Within r2SCAN meta-GGA, ErTl (space group Cmcm) is found to have a V/N of 27.4 A^3/atom. As measured, ErTl (Pm-3m) has a volume of 25.64 Å³/atom (diffraction).

Within r2SCAN meta-GGA, Pd₉FeTa₂ (space group P4/mmm) is found to have a V/N of 15.0 A^3/atom.

Within r2SCAN meta-GGA, Ni4GaGe3 (space group Cm) is found to have a V/N of 13.2 A^3/atom.

Within GGA-PBEsol, Mg3Cd3SSe5 (space group P3m1) is found to have a V/N of 26.6 A^3/atom.